r²SCAN predicts that YHfRu2 (space group P4/mmm) has a B0 of 158 GPa.

r²SCAN predicts that CdH2P2O7 (space group C2/c) has a hole effective mass along [010] of 7.6 m₀, a valence-band hole effective mass at an angle of 12° to a of 9.5 m₀ and a hole mass 12° off the ab-plane normal of 19 m₀.

r²SCAN+rVV10 shifted to the HSE06 gap predicts that CsKTl2Cl4 (space group P2/m) has an E_onset (direct absorption, α = 1/μm) of 4.65 eV, a calculated onset–gap separation (E_onset − E_gap) of 0.52 eV, an E_onset (direct absorption, α = 10/μm) of 5.25 eV, a direct contribution to the absorption coefficient at 589 nm of 0.00 per μm and an ideal PCE at 0.5 μm absorber thickness (direct transitions only) of 0.0 %.

BEEF-vdW predicts that Ti2MoSi (space group P42/mmc) (remark: doubtful: it includes the strain energy of another functional's geometry) has a ΔHf of -0.42 eV per atom.

r²SCAN predicts that Cs3AgO2 (space group Ibam) (remark: without LO-TO splitting) has a top zone-centre optical mode of 440 cm⁻¹.

r²SCAN+U+rVV10 gives CoSbO2(PO4) (space group P1) a calculated minimum vertical gap between the valence and conduction bands of 2.72 eV.

PBEsol gives TiAu4 (space group I4/m) a lowest zone-center optical phonon frequency (negative if imaginary) of 72.38 cm⁻¹.

r²SCAN gives Cr2Te3 (space group P-31c) a mean atomic volume of 25.7 Å³ per atom. As measured, it has a volume of 24.27 Å³/atom (diffraction).

r²SCAN+U predicts that KLi2NpBr6 (space group R3) has a distance to the convex hull of 49 meV/atom and a D_calc of 4.19 g/cm^3.

r²SCAN predicts that MnSn2 (space group I4/mcm) (remark: with spin-orbit coupling) has an E_hull (compound itself excluded from the hull) of 52 meV/atom.

HSE06 predicts that Cs2PaS3 (space group Cmcm) has a calculated band-gap energy of 1.87 eV.

r²SCAN predicts that Sc5RuCu4 (space group P4/mmm) has an ωp of 4.96 eV, a Fermi-surface rms average of vF of 4.96 ×10⁵ m/s, a ρ0λ product of 10.4 ×10⁻¹⁶ Ω m², a smallest principal plasma frequency of 4.95 eV, a maximum plasma frequency of 4.96 eV and a best-axis ρλ of 10.1 ×10⁻¹⁶ Ω m².

r²SCAN gives RhIrCuSn (space group F-43m) a mean atomic volume of 14.7 Å³ per atom.

r²SCAN+rVV10 predicts that Pb2EuS3 (space group P-3m1) has a L* (CIELAB colour) of 60, an a* coordinate in CIELAB color space of 1, a CIELAB b* of -8 and a C* (CIELAB color) of 8.

r²SCAN gives LuNiP (space group P63/mmc) an average net Bader charge per Lu atom of 1.75 e, an average net Bader charge per Ni atom of -0.51 e and an average net Bader charge per P atom of -1.24 e.

r²SCAN gives Y3Zr2NbN6 (space group C2/m) a B0 of 221 GPa.

r²SCAN gives Ce(IO3)2F2 (space group Pna21) a single-crystal elastic constant C11 of 82.0 GPa, a single-crystal elastic constant C12 of 45.0 GPa, a single-crystal elastic constant C13 of 11.7 GPa, a single-crystal elastic constant C22 of 83.6 GPa, a single-crystal elastic constant C23 of 37.3 GPa and a single-crystal elastic constant C33 of 81.1 GPa.

r²SCAN with HSE06 band edges gives calcium on the sodium site in KNa2P3O9 (space group P-1) (on the 2i (0.23, 0.93, 0.83) site) a transition level (+/-) above Ev of 4.68 eV and a transition level (+/-) below Ec of 2.48 eV.

r²SCAN with HSE06 band edges gives interstitial strontium in Sr2TeF2 (space group I4/mmm) (remark: further charges may be stable) a free-to-bound emission linewidth at 300 K (hole capture in charge state +1) of 0.52 eV.

HISS predicts that the (11-20) facet of PtAu3 (space group P-6m2) (film thickness 4.2 Å) (remark: doubtful: it includes the strain energy of another functional's geometry) has a specific surface energy of 1.33 J m⁻².

r²SCAN+rVV10 gives C2H3Cl3GaN (space group Pnma) a distance to the convex hull of 200 meV/atom, a cohesive energy Ec of 4.03 eV per atom and a D_calc of 2.01 g/cm^3.

r²SCAN+rVV10 predicts that ordered InSb0.125As0.875 (space group F-43m) (at 600 kelvin) has a lattice contribution to the thermal conductivity of 6.5 W m⁻¹ K⁻¹, a lattice thermal conductivity without isotope scattering of 6.6 W m⁻¹ K⁻¹, a lattice thermal conductivity including grain-boundary scattering (100 nm grains) of 3.2 W m⁻¹ K⁻¹, a thermal diffusivity of the lattice of 4.6 mm²/s, a CV/V of 1.41 MJ/(m³ K) and a heat-capacity-weighted anharmonic linewidth (% of frequency) of 2.4.

rSCAN predicts that a neutral P vacancy (site 5 of 5) in In6P5As (space group Pm) (24-atom cell, from the pure elements) (remark: doubtful: it includes the strain energy of another functional's geometry) has an E_f of 2.76 eV.

r²SCAN with HSE06 band edges predicts that La on Sr's site in SrMg3SiN4 (space group I41/a) (in the growth that favours it most) (remark: further charges may be stable) has a defect formation energy ΔHD,q (q = +1, EF = EV) of -2.32 eV and a defect formation energy ΔHD,q (q = -1, EF = EV) of 4.78 eV.

r²SCAN gives LaYRu2Ga2 (space group P-3m1) a L* (CIELAB colour) of 84, an a* coordinate in CIELAB color space of 0.00, a CIELAB b* of 4 and a C* (CIELAB color) of 4.

r²SCAN gives Y2Nb3Ge4 (space group Pnma) an average atomic basin volume of yttrium from Bader analysis of 15.2 Å³, an average atomic basin volume of niobium from Bader analysis of 16.8 Å³ and an average atomic basin volume of germanium from Bader analysis of 22.3 Å³.

HSE06 gives NaTl2InCl6 (space group I4/m) a calculated minimum vertical gap between the valence and conduction bands of 4.85 eV, a calculated band gap with SOC of 4.48 eV and a calculated minimum direct band gap with spin-orbit coupling of 4.85 eV.

r²SCAN gives Mo2Ga2C (space group P63/mmc) a temperature coefficient of resistance (TCR) at 300 K of 0.41 % per K, an electrical resistivity at 77 K of 3.4 μΩ·cm, a lowest 8 nm nanowire resistivity among the three axes at 300 K of 29 μΩ·cm, a current-weighted MFP at 300 K of 6.5 nm, a τ_Drude (300 K) of 14 fs and an electronic heat conductivity λe at 300 K by the Wiedemann–Franz–Lorenz law of 27 W m⁻¹ K⁻¹.

r²SCAN predicts that SrSiP2 (space group C2/c) has a D_calc of 3.20 g/cm^3, an E_hull (compound itself excluded from the hull) of -11 meV/atom and a cohesive energy Ec of 4.16 eV per atom.

r²SCAN predicts that Y2Cu2O2SeS (space group P4mm) has a 4p-projected electron count per Se site in the occupied bands of 4.9, a barycentre of the filled part of the Se 4p band referenced to the valence band edge Ev of -3.40 eV, a 3p-projected electron count per S site in the occupied bands of 4.9 and a barycentre of the filled part of the S 3p band referenced to the valence band edge Ev of -4.16 eV.

r²SCAN+rVV10 predicts that YAuS2 (space group P63/mmc) has an EFG Vzz (Y) of 2.45 ×10²¹ V/m², an EFG asymmetry (Y) of 0.00, an EFG Vzz (S) of 7.27 ×10²¹ V/m², an EFG asymmetry (S) of 0.00, an unsigned quadrupole coupling constant (QCC) of S of 12.2 MHz and a highest pure quadrupole resonance frequency of sulfur of 6.10 MHz.

r²SCAN predicts that TiCoCuGa (space group F-43m) has a density of electronic states at εF of 0.39 per eV per atom.